Computed values

crystal & space group & case & functional & remark & result & lab value \\
\hline
PbBiBS4 & P21 & - & HSE06 hybrid DFT & - & theoretical least direct gap 2.82 eV; theoretical band gap with spin-orbit coupling 2.14 eV; theoretical least direct gap with spin-orbit coupling 2.26 eV & - \\
TmSCl & Pmmn & - & HSE06 hybrid DFT & 4f levels left out & theoretical least direct gap 3.90 eV & - \\
Hg2CdSe2S & Cmc21 & - & HSE06 hybrid DFT & - & theoretical least direct gap 0.62 eV & - \\
Sr3Ga3Ge2SbO14 & P321 & - & GW (G₀W₀@r2SCAN) & - & theoretical least direct gap 6.02 eV; quasiparticle weight at valence top 0.78; quasiparticle weight at conduction bottom 0.84; theoretical band gap with spin-orbit coupling 5.94 eV; theoretical least direct gap with spin-orbit coupling 6.03 eV & - \\
RbKSiOSeS & P-1 & - & HSE06 hybrid DFT & - & theoretical least direct gap 4.30 eV; theoretical band gap with spin-orbit coupling 4.06 eV & - \\
Na3CoGa3O8 & R-3m & - & HSE06 hybrid DFT & - & theoretical least direct gap 3.12 eV & - \\
CsSnBO3 & P213 & - & r2SCAN meta-GGA & - & theoretical least direct gap 3.99 eV; theoretical band gap with spin-orbit coupling 3.74 eV & - \\
hexagonal GaS & - & on the r2SCAN+rVV10 structure & DD-r2SCANH with spin-orbit coupling & - & theoretical least direct gap 3.26 eV & smallest direct gap 2.92 eV (modulated reflectance at room temperature) \\
Pb2WF8 & P-1 & - & HSE06 hybrid DFT & - & theoretical least direct gap 2.25 eV & - \\
Li2ZnSnSe4 & I-4 & - & HSE06 hybrid DFT & - & theoretical least direct gap 2.56 eV; theoretical band gap with spin-orbit coupling 2.45 eV & Li2ZnSnSe4 (monoclinic, Pc): band gap 1.87 eV, band gap 2.0 eV \\
KNp(SO4)2 & P-1 & - & HSE06 hybrid DFT & - & theoretical least direct gap 4.12 eV & - \\
HgReO4 & P-1 & - & HSE06 hybrid DFT & - & theoretical least direct gap 3.41 eV; theoretical band gap with spin-orbit coupling 3.29 eV & - \\
NaTl3Pa2Te6 & C2/m & - & r2SCAN+rVV10 & - & theoretical least direct gap 0.61 eV; theoretical band gap with spin-orbit coupling 0.43 eV & - \\
RbTeSe & C2 & - & HSE06 hybrid DFT & - & theoretical least direct gap 1.24 eV; theoretical band gap with spin-orbit coupling 1.19 eV & - \\
BaCaMgAs2 & Cmc21 & - & HSE06 hybrid DFT & - & theoretical least direct gap 1.47 eV; theoretical band gap with spin-orbit coupling 1.18 eV & - \\
CaAl2Si3O10 & Cc & - & r2SCAN meta-GGA & - & theoretical least direct gap 5.40 eV & - \\
MgGa2GeN4 & Cmc21 & - & r2SCAN+rVV10 & - & theoretical least direct gap 2.45 eV & - \\
PbAcO2Br & I4mm & - & HSE06 hybrid DFT & - & theoretical least direct gap 3.99 eV; theoretical band gap with spin-orbit coupling 3.32 eV; theoretical least direct gap with spin-orbit coupling 3.78 eV & - \\
Ag6CuF12 & R-3 & - & HSE06 hybrid DFT & - & theoretical least direct gap 0.17 eV & - \\
Ca2CoTaO6 & P21/c & - & HSE06 hybrid DFT & - & theoretical least direct gap 3.83 eV & - \\
AgCuF3 & P-1 & - & HSE06 hybrid DFT & - & theoretical least direct gap 3.78 eV & - \\
Ni2Ir2S5 & P-1 & - & r2SCAN+rVV10 & - & theoretical least direct gap 0.22 eV & - \\
SnN2I2 & C2/m & - & HSE06 hybrid DFT & - & theoretical least direct gap 2.99 eV; theoretical band gap with spin-orbit coupling 2.52 eV; theoretical least direct gap with spin-orbit coupling 2.75 eV & - \\
CsCe2Cl6 & P-31m & - & HSE06 hybrid DFT & - & theoretical least direct gap 0.86 eV & - \\